First-principles data

compound	symmetry	system	theory	volume [A^3/atom]	experiment
K2In2SiS4	P21212	-	r2SCAN	29.9	-
NaLiTmTl5	P4/mmm	-	r2SCAN	26.1	-
VW	Pm-3m	-	AM05	14.2	-
AgCuSe2	P-4m2	-	r2SCAN	22.8	-
TlMn2Te2	I4/mmm	-	r2SCAN	27.8	-
hexagonal ZnSe	-	-	PBE+D3	22.9	volume = 22.39 Å³/atom (diffraction)
Na3Al5P6	P31m	-	r2SCAN+rVV10	20.4	-
TiP2	C2/m	-	r2SCAN	15.5	-
delta′-NbN	-	(0001)-plane biaxial strain: -1%	r2SCAN	10.5	unstrained NbN (P63/mmc): volume = 10.55 Å³/atom (diffraction)
Ta2MoCo3	R-3m	-	PBE	13.8	-
CrB2O3F2	C2/m	-	r2SCAN+rVV10	9.5	-
C49 TiSi2	Cmcm	-	PBE	14.3	TiSi2 (Fddd): volume = 14.14 Å³/atom (diffraction)
TlInPo2	I4/mcm	-	r2SCAN+rVV10	34.5	-
CsLi5Sb2	R-3m	-	r2SCAN	24.4	-
SrThV2O8	I-4m2	-	r2SCAN	14.8	-
TlCuHfSe3	Cmcm	-	PBE	24.4	-
MgB2H8	P-3m1	-	rev-vdW-DF2	9.1	-
Al3BN4	Pmn21	-	r2SCAN	9.2	-
La2ScMoO6	P21/c	-	r2SCAN	13.3	-
ordered Ga0.5Al0.5N	P4/mmm	(001)-plane biaxial strain: +2.4%	PET-OMat-S (machine-learned potential)	9.3	-
ordered Ge0.75Si0.25	P-4m2	-	PBE	23.0	-
TlCrF3	C2221	-	r2SCAN+U	16.3	-
RbKPtI6	F-43m	-0.75% axial strain in the [111] direction	PBEsol	37.9	-
EuCo2Al9	P6/mmm	-	r2SCAN	17.1	volume = 17.40 Å³/atom (293 K, diffraction)